{"formula": "ZnWN2", "sg": "P63/mmc", "xc": "Boltzmann equation in r2SCAN", "coherence fraction κC/(κP + κC) at 300 K from r2SCAN BTE calculations [%]": 1.02, "κL,max/κL,min at 300 K (r2SCAN, BTE)": 3.22, "lattice thermal conductivity along the least conductive direction at 300 K (BTE, r2SCAN) [W/(m K)]": 6.91, "average relative linewidth ⟨Γ/ω⟩ at 300 K from the r2SCAN phonon Boltzmann equation [%]": 1.24, "r²SCAN-calculated mean κph at 300 K [W/(m K)]": 17.2}
{"formula": "In₄Te₃", "sg": "Pnnm", "xc": "Boltzmann equation in r2SCAN+rVV10", "coherence fraction κC/(κP + κC) at 300 K from r2SCAN BTE calculations [%]": 17.31, "r2SCAN+rVV10 anisotropy ratio (max/min) of the lattice thermal conductivity at 300 K": 1.84, "smallest principal value of the lattice thermal conductivity tensor at 300 K from r²SCAN with van der Waals interactions [W/(m K)]": 0.49, "r2SCAN+vdW average phonon linewidth-to-frequency ratio at 300 K [%]": 3.6, "directionally averaged lattice thermal conductivity κL at 300 K from the r2SCAN phonon BTE [W/(m K)]": 0.67}
{"formula": "Mg₃BN₃", "sg": "P4/mmm", "xc": "Boltzmann equation in r2SCAN", "coherence fraction κC/(κP + κC) at 300 K from r2SCAN BTE calculations [%]": 3.35, "κL,max/κL,min at 300 K (r2SCAN, BTE)": 1.66, "lattice thermal conductivity along the least conductive direction at 300 K (BTE, r2SCAN) [W/(m K)]": 10.49, "average relative linewidth ⟨Γ/ω⟩ at 300 K from the r2SCAN phonon Boltzmann equation [%]": 2.07, "directionally averaged lattice thermal conductivity κL at 300 K from the r2SCAN phonon BTE [W/(m K)]": 15.10}
{"formula": "Cd4ZnS5", "sg": "R3m", "xc": "Boltzmann equation in r2SCAN", "coherence fraction κC/(κP + κC) at 300 K from r2SCAN BTE calculations [%]": 1.55, "maximum-to-minimum directional phonon thermal conductivity ratio at 300 K from the r²SCAN functional": 1.12, "r2SCAN phonon thermal conductivity κph in the direction of poorest heat conduction at 300 K [W/(m K)]": 6.96, "mean relative phonon linewidth at 300 K (r2SCAN) [%]": 1.5, "directionally averaged lattice thermal conductivity κL at 300 K from the r2SCAN phonon BTE [W/(m K)]": 7.54}
{"formula": "Al₂SiSe", "sg": "I-42d", "xc": "Boltzmann equation in r2SCAN", "coherence fraction κC/(κP + κC) at 300 K from r2SCAN BTE calculations [%]": 1.00, "κL,max/κL,min at 300 K (r2SCAN, BTE)": 1.06, "lattice thermal conductivity along the least conductive direction at 300 K (BTE, r2SCAN) [W/(m K)]": 17.42, "average relative linewidth ⟨Γ/ω⟩ at 300 K from the r2SCAN phonon Boltzmann equation [%]": 0.80, "r²SCAN-calculated mean κph at 300 K [W/(m K)]": 18.1}
{"formula": "SnCs₂Te₄", "sg": "Pnma", "xc": "Boltzmann equation in r2SCAN+rVV10", "coherence fraction κC/(κP + κC) at 300 K from r2SCAN BTE calculations [%]": 26.00, "κL,max/κL,min at 300 K (r2SCAN, BTE)": 1.56, "lattice thermal conductivity along the least conductive direction at 300 K (BTE, r2SCAN) [W/(m K)]": 0.30, "average relative linewidth ⟨Γ/ω⟩ at 300 K from the r2SCAN phonon Boltzmann equation [%]": 3.40, "average lattice thermal conductivity at 300 K (r2SCAN+rVV10) [W/(m K)]": 0.39}
{"formula": "Hf₂Ga₂Ca₃SiO₁₂", "sg": "I4₁/acd", "xc": "Boltzmann equation in r2SCAN", "coherence fraction κC/(κP + κC) at 300 K from r2SCAN BTE calculations [%]": 15.16, "average relative linewidth ⟨Γ/ω⟩ at 300 K from the r2SCAN phonon Boltzmann equation [%]": 1.52}
{"formula": "15R-ZnS", "sg": "R3m", "xc": "Boltzmann equation in r2SCAN+rVV10", "coherence fraction κC/(κP + κC) at 300 K from r2SCAN BTE calculations [%]": 1.00, "κL,max/κL,min at 300 K (r2SCAN, BTE)": 1.01, "lattice thermal conductivity along the least conductive direction at 300 K (BTE, r2SCAN) [W/(m K)]": 34.39, "average relative linewidth ⟨Γ/ω⟩ at 300 K from the r2SCAN phonon Boltzmann equation [%]": 1.60, "average lattice thermal conductivity at 300 K (r2SCAN+rVV10) [W/(m K)]": 34.7, "experimental value": "ZnS (F-43m): thermal conductivity = 27 W/(m K) (m-ZnS grade)"}
{"formula": "V₂ThHgO₈", "sg": "I-4m2", "xc": "Boltzmann equation in r2SCAN", "coherence fraction κC/(κP + κC) at 300 K from r2SCAN BTE calculations [%]": 25.00, "κL,max/κL,min at 300 K (r2SCAN, BTE)": 1.05, "lattice thermal conductivity along the least conductive direction at 300 K (BTE, r2SCAN) [W/(m K)]": 1.68, "average relative linewidth ⟨Γ/ω⟩ at 300 K from the r2SCAN phonon Boltzmann equation [%]": 5.50, "r²SCAN-calculated mean κph at 300 K [W/(m K)]": 1.7}
{"formula": "HfSe₂", "sg": "P-3m1", "xc": "Boltzmann equation in r2SCAN+rVV10", "coherence fraction κC/(κP + κC) at 300 K from r2SCAN BTE calculations [%]": 0.85, "κL,max/κL,min at 300 K (r2SCAN, BTE)": 5.25, "lattice thermal conductivity along the least conductive direction at 300 K (BTE, r2SCAN) [W/(m K)]": 2.16, "average relative linewidth ⟨Γ/ω⟩ at 300 K from the r2SCAN phonon Boltzmann equation [%]": 2.76, "directionally averaged lattice thermal conductivity κL at 300 K from the r2SCAN phonon BTE [W/(m K)]": 8.29}
{"formula": "BeO", "sg": "P4₂/mnm", "xc": "Boltzmann equation in r2SCAN", "coherence fraction κC/(κP + κC) at 300 K from r2SCAN BTE calculations [%]": 0.16, "κL,max/κL,min at 300 K (r2SCAN, BTE)": 1.84, "lattice thermal conductivity along the least conductive direction at 300 K (BTE, r2SCAN) [W/(m K)]": 160.80, "mean relative phonon linewidth at 300 K (r2SCAN) [%]": 0.3, "directionally averaged lattice thermal conductivity κL at 300 K from the r2SCAN phonon BTE [W/(m K)]": 206.08, "experimental value": "BeO (P63mc): thermal conductivity = 272 W/(m K) (300 K, 99.5% BeO)"}
{"formula": "LiSrAlF6", "sg": "P-31c", "xc": "Boltzmann equation in r2SCAN", "coherence fraction κC/(κP + κC) at 300 K from r2SCAN BTE calculations [%]": 22.00, "κL,max/κL,min at 300 K (r2SCAN, BTE)": 1.09, "lattice thermal conductivity along the least conductive direction at 300 K (BTE, r2SCAN) [W/(m K)]": 2.32, "average relative linewidth ⟨Γ/ω⟩ at 300 K from the r2SCAN phonon Boltzmann equation [%]": 6.10, "r²SCAN-calculated mean κph at 300 K [W/(m K)]": 2.4, "experimental value": "thermal conductivity = 3.3 W/(m K) (trigonal, 300 K)"}
{"formula": "BaGeO₃", "sg": "P2₁2₁2₁", "xc": "Boltzmann equation in r2SCAN", "coherence fraction κC/(κP + κC) at 300 K from r2SCAN BTE calculations [%]": 17.86, "κL,max/κL,min at 300 K (r2SCAN, BTE)": 1.82, "lattice thermal conductivity along the least conductive direction at 300 K (BTE, r2SCAN) [W/(m K)]": 1.07, "mean relative phonon linewidth at 300 K (r2SCAN) [%]": 4.3, "directionally averaged lattice thermal conductivity κL at 300 K from the r2SCAN phonon BTE [W/(m K)]": 1.48}
{"formula": "4H-InSb", "xc": "Boltzmann equation in r2SCAN+rVV10", "coherence fraction κC/(κP + κC) at 300 K from r2SCAN BTE calculations [%]": 0.78, "κL,max/κL,min at 300 K (r2SCAN, BTE)": 1.00, "lattice thermal conductivity along the least conductive direction at 300 K (BTE, r2SCAN) [W/(m K)]": 11.35, "r2SCAN+vdW average phonon linewidth-to-frequency ratio at 300 K [%]": 1.1, "directionally averaged lattice thermal conductivity κL at 300 K from the r2SCAN phonon BTE [W/(m K)]": 11.37, "experimental value": "InSb (F-43m): thermal conductivity = 16 W/(m K) (300 K, lattice part)"}
{"formula": "orthorhombic ZnAs", "xc": "Boltzmann equation in r2SCAN", "coherence fraction κC/(κP + κC) at 300 K from r2SCAN BTE calculations [%]": 6.23, "maximum-to-minimum directional phonon thermal conductivity ratio at 300 K from the r²SCAN functional": 1.24, "r2SCAN phonon thermal conductivity κph in the direction of poorest heat conduction at 300 K [W/(m K)]": 2.87, "mean relative phonon linewidth at 300 K (r2SCAN) [%]": 3.9, "directionally averaged lattice thermal conductivity κL at 300 K from the r2SCAN phonon BTE [W/(m K)]": 3.30, "experimental value": "thermal conductivity = 2 W/(m K) (295 K, total conductivity measured at 2-400 K)"}
{"formula": "PtS", "sg": "P4₂/m", "xc": "Boltzmann equation in r2SCAN", "coherence fraction κC/(κP + κC) at 300 K from r2SCAN BTE calculations [%]": 0.30, "κL,max/κL,min at 300 K (r2SCAN, BTE)": 1.11, "lattice thermal conductivity along the least conductive direction at 300 K (BTE, r2SCAN) [W/(m K)]": 29.85, "mean relative phonon linewidth at 300 K (r2SCAN) [%]": 0.1, "r²SCAN-calculated mean κph at 300 K [W/(m K)]": 32.06}
{"formula": "Zn₃HgO₄", "sg": "Pmn2₁", "xc": "Boltzmann equation in r2SCAN", "coherence fraction κC/(κP + κC) at 300 K from r2SCAN BTE calculations [%]": 5.22, "maximum-to-minimum directional phonon thermal conductivity ratio at 300 K from the r²SCAN functional": 1.56, "r2SCAN phonon thermal conductivity κph in the direction of poorest heat conduction at 300 K [W/(m K)]": 3.48, "mean relative phonon linewidth at 300 K (r2SCAN) [%]": 2.0, "directionally averaged lattice thermal conductivity κL at 300 K from the r2SCAN phonon BTE [W/(m K)]": 4.52}
{"formula": "Al₂Si₂O₇", "sg": "P2₁/c", "xc": "Boltzmann equation in r2SCAN", "coherence fraction κC/(κP + κC) at 300 K from r2SCAN BTE calculations [%]": 2.72, "κL,max/κL,min at 300 K (r2SCAN, BTE)": 1.27, "r2SCAN phonon thermal conductivity κph in the direction of poorest heat conduction at 300 K [W/(m K)]": 16.9, "average relative linewidth ⟨Γ/ω⟩ at 300 K from the r2SCAN phonon Boltzmann equation [%]": 0.97, "directionally averaged lattice thermal conductivity κL at 300 K from the r2SCAN phonon BTE [W/(m K)]": 19.08}
{"formula": "ZnGeTeO6", "sg": "P312", "xc": "Boltzmann equation in r2SCAN", "coherence fraction κC/(κP + κC) at 300 K from r2SCAN BTE calculations [%]": 3.20, "κL,max/κL,min at 300 K (r2SCAN, BTE)": 1.62, "lattice thermal conductivity along the least conductive direction at 300 K (BTE, r2SCAN) [W/(m K)]": 5.52, "average relative linewidth ⟨Γ/ω⟩ at 300 K from the r2SCAN phonon Boltzmann equation [%]": 1.61, "r²SCAN-calculated mean κph at 300 K [W/(m K)]": 7.8}
{"formula": "TaMg₂N₃", "sg": "Cmc2₁", "xc": "Boltzmann equation in r2SCAN", "coherence fraction κC/(κP + κC) at 300 K from r2SCAN BTE calculations [%]": 0.45, "κL,max/κL,min at 300 K (r2SCAN, BTE)": 1.24, "r2SCAN phonon thermal conductivity κph in the direction of poorest heat conduction at 300 K [W/(m K)]": 30.9, "average relative linewidth ⟨Γ/ω⟩ at 300 K from the r2SCAN phonon Boltzmann equation [%]": 0.58, "directionally averaged lattice thermal conductivity κL at 300 K from the r2SCAN phonon BTE [W/(m K)]": 33.95}
{"formula": "chalcopyrite CdSiAs2", "sg": "I-42d", "xc": "Boltzmann equation in r2SCAN+rVV10", "coherence fraction κC/(κP + κC) at 300 K from r2SCAN BTE calculations [%]": 1.54, "κL,max/κL,min at 300 K (r2SCAN, BTE)": 1.13, "lattice thermal conductivity along the least conductive direction at 300 K (BTE, r2SCAN) [W/(m K)]": 6.83, "average relative linewidth ⟨Γ/ω⟩ at 300 K from the r2SCAN phonon Boltzmann equation [%]": 1.01, "directionally averaged lattice thermal conductivity κL at 300 K from the r2SCAN phonon BTE [W/(m K)]": 7.41}
{"formula": "Er3B5O12", "sg": "Pmna", "xc": "Boltzmann equation in r2SCAN", "coherence fraction κC/(κP + κC) at 300 K from r2SCAN BTE calculations [%]": 9.50, "average relative linewidth ⟨Γ/ω⟩ at 300 K from the r2SCAN phonon Boltzmann equation [%]": 1.07, "directionally averaged lattice thermal conductivity κL at 300 K from the r2SCAN phonon BTE [W/(m K)]": 7.73, "average lattice thermal conductivity at 300 K for a grain size of 20 nm (r2SCAN) [W/(m K)]": 2.55}
{"formula": "MgHg2Cd2Te5", "sg": "I-4m2", "xc": "Boltzmann equation in r2SCAN+rVV10", "coherence fraction κC/(κP + κC) at 300 K from r2SCAN BTE calculations [%]": 13.60, "κL,max/κL,min at 300 K (r2SCAN, BTE)": 1.50, "lattice thermal conductivity along the least conductive direction at 300 K (BTE, r2SCAN) [W/(m K)]": 0.50, "average relative linewidth ⟨Γ/ω⟩ at 300 K from the r2SCAN phonon Boltzmann equation [%]": 5.80, "directionally averaged lattice thermal conductivity κL at 300 K from the r2SCAN phonon BTE [W/(m K)]": 0.66}
{"formula": "RuSi2", "sg": "Cmce", "xc": "Boltzmann equation in r2SCAN", "coherence fraction κC/(κP + κC) at 300 K from r2SCAN BTE calculations [%]": 2.39, "κL,max/κL,min at 300 K (r2SCAN, BTE)": 1.14, "lattice thermal conductivity along the least conductive direction at 300 K (BTE, r2SCAN) [W/(m K)]": 18.79, "average relative linewidth ⟨Γ/ω⟩ at 300 K from the r2SCAN phonon Boltzmann equation [%]": 0.38, "directionally averaged lattice thermal conductivity κL at 300 K from the r2SCAN phonon BTE [W/(m K)]": 19.93, "average lattice thermal conductivity at 300 K for a grain size of 50 nm (r2SCAN) [W/(m K)]": 8.9}